Calculated properties

Within GLLB-SC, CdHgZn₂Te₄ in Pm is found to have a directional harmonic mean hole mass ⟨1/m_h*⟩⁻¹ of 0.158 m_0. Within r2SCAN+SOC, holes in RbVO3 in Pbcm (remark: The holes are so heavy that they may hop rather than move in bands, which the calculation assumes) is found to have a (S²σ/τ)_max at T = 300 K of 18 ×10¹⁰ W/(m K² s), a (S²σ/τ)_max at T = 600 K of 24 ×10¹⁰ W/(m K² s) and a (S²σ/τ)_max at T = 900 K of 24 ×10¹⁰ W/(m K² s). Within DFT-r2SCAN, the (0001) surface of NaTi₂Se₃ in P6₃/mmc is found to have a surface energy σ of 0.62 J m⁻². Within r2SCAN with HSE06 band edges, a La dopant on a Sr site in ordered Ba₀.₂₅Sr₀.₇₅O in Cmmm (2b lattice site, (x, y, z) = (0.5, 0, 0), growth limit where this defect forms most easily) is found to have a defect formation enthalpy with the Fermi energy at midgap of -1.73 eV. Within DFT-r2SCAN, ScTiN₂ in P4/mmm is found to have a density of 4.86 g/cm³, an energy relative to the most stable decomposition products of 38 meV atom⁻¹, a cohesive energy per atom of 6.59 eV per atom and a DOS(E_F) of 0.28 per eV per atom. Na₂CuInF₇ in Pnma was studied in r2SCAN+U, where its shortest Cu–F distance equals 1.88 Å, its shortest In–F distance equals 2.06 Å and its shortest Na–F distance equals 2.25 Å. A Cu dopant on a Ga site in zinc-blende GaAs in F-43m was studied in DFT-HSE06 (remark: shallow levels aren't counted), where its q_max (most positive stable charge) equals 0 e and its lowest stable net charge equals -2 e. BaSrSiS₄ in P2₁/m was studied in r2SCAN+rVV10, where its Pugh's ratio B/G equals 2.09, its v_l equals 4.22 km s⁻¹, its transverse elastic wave velocity v_t equals 2.28 km s⁻¹, its average sound velocity equals 2.54 km s⁻¹, its Debye temperature T_D equals 257 K and its κ_ph,min equals 0.56 W/m-K. Within DFT-r2SCAN, Sr3CuZn3 in Imm2 is found to have a bulk modulus K of 30 GPa. La₃Au₂Zn₂Ge₄ in Immm was studied in DFT-r2SCAN, where its Fermi-level DOS including spin-orbit effects equals 0.43 per eV per atom. Within r2SCAN+rVV10, Sr₆Se₅S in C2/m (300 K) is found to have a 50% thermal conductivity accumulation frequency at 100 nm grain size of 75 1/cm and a 90% thermal conductivity accumulation frequency at 100 nm grain size of 120 1/cm. Within DFT-r2SCAN, orthorhombic Bi₂SiO₅ in Cmc2₁ is found to have an average phonon frequency of the Bi atoms of 107 1/cm, an average phonon frequency of the Si atoms of 571 1/cm and an average phonon frequency of the O atoms of 430 1/cm. A vanadium dopant on a Mg site in Ca₄MgSi₂N₆ in Fddd was studied in r2SCAN with HSE06 band edges, where its free-to-bound emission linewidth at 300 K (hole capture in charge state 0) equals 0.63 eV. Ag₃OF in C2/m was studied in DFT-HSE06, where its computed minimum direct band gap equals 1.31 eV, its computed E_g (with SOC) equals 0.56 eV and its computed minimum direct band gap with spin-orbit coupling equals 1.30 eV. Within DFT-r2SCAN, VMnP₂ in Pmc2₁ is found to have a net spin moment of 0.00 μB per atom. MoSi in Pnma was studied in DFT-r2SCAN, where its mean atoms-in-molecules (AIM) charge on Mo equals 0.25 e and its mean atoms-in-molecules (AIM) charge on Si equals -0.25 e. BaMg₂Al₂N₄ in Cm was studied in DFT-r2SCAN, where its Froehlich coupling parameter of the electron polaron equals 1.82, its E_b (electron polaron) equals 116 meV, its polaron-renormalized electron effective mass equals 1.1 m_0, its hole polaron coupling constant (Froehlich alpha) equals 2.30, its hole polaron binding energy equals 146 meV and its hole-polaron mass m_pol equals 2.2 m_0. Within r2SCAN+rVV10, the interface between Ag(111) and Ga₂O₃(010) (β-gallia type) (remark: this method failed a lab check: a work of adhesion's change between two substrates) is found to have an interfacial work of separation of 1.19 J m⁻², an effective work of adhesion min(W_sep, 2γ_metal) of 1.19 J m⁻² and a contact angle of 92 degrees. The (1 0 0) surface of SrAuIn in Pnma (7.7 Å slab) was studied in DFT-HSE06 (remark: doubtful: it includes the strain energy of another functional's geometry), where its surface energy σ equals 0.78 J m⁻². CuInAt4 in I-4 was studied in r2SCAN shifted to the HSE06 gap+SOC, where its computed absorption onset energy minus bandgap equals 0.01 eV, its direct optical absorption onset E_onset at 10 μm⁻¹ equals 1.95 eV, its direct-transition absorption coefficient α(589 nm) equals 16 per μm and its ideal solar conversion efficiency of a 0.5 micron thick PV cell without phonon-assisted absorption equals 30.6 %. Within DFT-r2SCAN, Ba₂Ag₈S₇ in Pmn2₁ is found to have an electron DOS mass m_de of 0.77 m_0, an effective density of states in the conduction band at 300 K of 1.7e+19 cm⁻³, a splitting between the lowest and second-lowest conduction bands of 0.05 eV, a m_h* of 1.0 m_0, a hole DOS mass m_dh of 1.9 m_0 and a VB effective density of states at 300 K of 6.4e+19 cm⁻³. Within HSE06+SOC, ordered Cd₀.₅Zn₀.₅Te in R3m is found to have a ratio of electrical conductivity to relaxation time at 900 K without doping of 0.00063 ×10¹⁸ per Ω m s. Sr₂MgMoO₆ in I4/m was studied in DFT-HSE06, where its computed minimum direct band gap equals 3.56 eV and its computed E_g (with SOC) equals 3.53 eV. As measured, Sr2MgMoO6 (I4/m) has a band gap of 2.7 eV (powder, diffuse reflectance). The (1 0 0) surface of BiCuOSe in P4/nmm (BiCuOSe termination above BiCuOSe, from the bulk band edges) was studied in DFT-r2SCAN, where its surface ionisation energy equals 4.25 eV. Within DFT-PBEsol, the (1 0 0) surface of Zn₂Ge₃O₈ in C2/m (4.8 Å slab) is found to have a surface ionisation energy of 6.53 eV. La₂CuPtO₆ in P2₁/c was studied in r2SCAN shifted to the HSE06 gap, where its computed absorption onset energy minus bandgap equals 0.05 eV, its direct optical absorption onset E_onset at 10 μm⁻¹ equals 2.33 eV, its direct-transition absorption coefficient α(589 nm) equals 0.00 per μm and its ideal solar conversion efficiency of a 0.5 micron thick PV cell without phonon-assisted absorption equals 17.5 %. Pnnm OsAs2(101) on I-42m Cu2CdSnTe4(001) was studied in r2SCAN+rVV10 with HSE06 band edges, where its valence band lineup (OsAs₂ measured from Cu₂CdSnTe₄) equals -0.35 eV and its conduction band lineup (OsAs₂ measured from Cu₂CdSnTe₄) equals 0.39 eV. BaMgAsCl in P4/nmm was studied in DD-RSH-CAM, where its computed direct band gap equals 2.611 eV. Ba₃Zr₂S₇ in P4₂/mnm was studied in DFT-HSE06, where its computed minimum direct band gap equals 1.65 eV and its computed E_g (with SOC) equals 1.58 eV. In the lab, it shows a band gap of 1.28 eV (single crystal, 295 K, photoluminescence peak). Within r2SCAN+SOC, K₃SbSe₄ in R3c is found to have a Seebeck tensor component S_aa at 900 K without doping of -295 uV/K and a Seebeck coefficient along c at zero doping and T = 900 K of -217 uV/K. Within DFT-r2SCAN, tin-119 Mössbauer spectra of Y₃Ni₆Sn₅ in Immm is found to have an average Mössbauer isomer shift (IS) referenced to CaSnO₃ or SnO₂ of 1.67 mm/s. LaMoN3 in Ama2 (on the lattice of YMoN3) was studied in DFT-r2SCAN, where its median photon energy of the optical transitions equals 5.290 eV.